Calculated properties

DFT-HSE06 predicts that monoclinic Tl2AlCr2Te6 in C2/m, monoclinic has a computed band gap Eg of 0.00 eV.
r2SCAN+rVV10 predicts that Bi2O3 in P-1 (no spin) has a computed band gap Eg of 2.34 eV. Experimentally, Bi2O3 (P21/c) has a band gap of 2.8 eV (approximate).
vdW-DF-cx gives SiTe in Cmc21 a computed band gap Eg of 0.47 eV. Experiment gives SiTe (amorphous) an optical gap of 1.24 eV (mobility edge to mobility edge transition, pump-probe reflectivity).
DFT-HSE06 gives Nb2Mo2CN2 in Imm2 a computed band gap Eg of 0.00 eV.
DFT-HSE06 gives triclinic Cs6RbSiAs7S15 in P1, triclinic a computed band gap Eg of 2.51 eV.
DFT-HSE06 predicts that cubic La3AcH8 in Pm-3m, cubic has a computed band gap Eg of 0.00 eV.
DFT-HSE06 predicts that monoclinic YbPu(PO4)2 in C2, monoclinic has a computed band gap Eg of 1.15 eV.
AM05 predicts that monoclinic strontium titanate (SrTiO3) in P21/m, monoclinic (+3% [001] uniaxial strain) has a computed band gap Eg of 3.88 eV. When unstrained SrTiO3 (Pm-3m) is measured, the band gap is 3.2 eV (powder, photoelectrochemical photocurrent spectrum).
DFT-HSE06 predicts that chalcopyrite CuInS2 in I-42d has a computed band gap Eg of 1.29 eV. Experimentally, it has a band gap of 1.5 eV (tetragonal, direct).
DFT-HSE06 gives cubic TiPtCuAl in F-43m, cubic a computed band gap Eg of 0.00 eV.
SCAN gives hexagonal WTaSi2 in P-6m2, hexagonal a computed band gap Eg of 0.00 eV.
rMGGAC predicts that ferroelectric orthorhombic hafnium oxide (-3% biaxial strain in (001), no Poisson relaxation) has a computed band gap Eg of 5.19 eV. In experiments on unstrained HfO2 (phase not stated), the band gap is 5.68 eV.
DFT-PBEsol gives Zr2TiGa in P4/mmm a computed band gap Eg of 0.00 eV.
DFT-r2SCAN predicts that rhombohedral ordered Hg0.75Zn0.25Se0.5Te0.5 (11-20) in R3m, rhombohedral (6.6 Å thick film) has a computed band gap Eg of 1.19 eV.
DFT-HSE06 gives orthorhombic ordered Cs1.5Na0.5Re3C3N3Se4 in Pmn21, orthorhombic a computed band gap Eg of 2.80 eV.
DFT-HSE06 predicts that Hf2V3Rh in R-3m (+1% biaxial strain in the (0001) plane) has a computed band gap Eg of 0.00 eV.
DFT-r2SCAN predicts that orthorhombic Sc7Hf16VN16 in Fmmm, orthorhombic (treated as non-magnetic) has a computed band gap Eg of 0.00 eV.
DFT-HSE06 gives tetragonal Cs2CdCrCl6 in I4/mmm, tetragonal a computed band gap Eg of 2.16 eV.
DFT-HSE06 predicts that monoclinic CuCd2InSe4 in Cm, monoclinic has a computed band gap Eg of 0.68 eV. When CuCd2InSe4 (alloy, F-43m) is measured, the band gap is 1.05 eV.
DFT-HSE06 predicts that orthorhombic LuAgSe2 in P212121, orthorhombic has a computed band gap Eg of 2.12 eV.
DFT-HSE06 predicts that orthorhombic ordered Mg0.5Zn0.5S in Pmn21, orthorhombic has a computed band gap Eg of 3.89 eV.
r2SCAN+rVV10 predicts that La4Bi3 in I-43d has a computed band gap Eg of 0.00 eV. Experiment gives it a band gap of 0 eV (anti-Th3P4 type, a metal, no gap).
DFT-r2SCAN predicts that tetragonal PdNi2Cd3 in P4/mmm, tetragonal has a computed band gap Eg of 0.00 eV.
r2SCAN0 predicts that stannite-type Cu2HgSiTe4 (pressurized to 1 GPa) (remark: doubtful: the k-points may have missed a band edge, or a crossing of bands) has a computed band gap Eg of 1.67 eV.